First-principles data

## Ca2SiB7 in Pnma
r2SCAN results
K0: 136 GPa

## 2H-CuScO2 in P63/mmc
PBEsol results
K0: 149 GPa

## KBi2 in Fd-3m
PBEsol results
K0: 35 GPa

## L12 Pd3Sn, at the lattice parameters of Pd3Pb
rev-vdW-DF2 results
K0: 114 GPa

## WB2 in Pmmn
PBE results
K0: 310 GPa
experimental value: WB2 (P63/mmc): bulk modulus = 349 GPa (powder, ultrasonic)

## EuZrN2 in Fd-3m
r2SCAN results
K0: 180 GPa

## LaIrSi3 in I4mm
PET-OMAD-S (machine-learned potential) results
K0: 123 GPa

## NaNCO in R3m, under biaxial strain of +1.2% in the (0001) plane
PBEsol results
K0: 25 GPa